DFT results

compound & symmetry & case & theory & theoretical band gap [eV] & measured \\
\hline
rhombohedral SrLaMgOsO6 & R3 & - & r²SCAN & 1.07 & - \\
orthorhombic palladium phosphide sulfide & Pbcn & - & DD-r²SCANH with spin-orbit coupling & 1.53 & band gap 1.45 eV \\
orthorhombic ScCoB2 & Pnma & - & r²SCAN & 0.00 & - \\
zinc-blende gallium arsenide & - & ε_[110] = -2.4%, uniaxial & PBEsol & 0.35 & unstrained GaAs (sphalerite, F-43m): band gap 1.42 eV (298 K) \\
antifluorite rubidium sulfide & - & 6 GPa & WC & 2.40 & - \\
chalcopyrite lithium gallium telluride & - & - & HSE06@PBE & 2.39 & band gap 2.41 eV (chalcopyrite, single crystal, 298 K) \\
pyrite-type palladium diarsenide & - & - & HSE03 & 0.00 & - \\
stannite Cu2HgSnTe4 & - & - & HSE06 & 0.42 & - \\
stishovite (silica) & - & - & PBEsol & 4.99 & optical gap 8.75 eV (single crystal, 290 K, optical absorption threshold) \\
KNaLuF5 & C2/m & - & HSE06 & 8.56 & - \\
Hf5C2N3 & I4/mmm & (110) surface, 6.8 Å film & PBE & 0.00 & - \\
tetragonal magnesium acetylide & I4/mmm & - & HSE06@PBE & 2.80 & - \\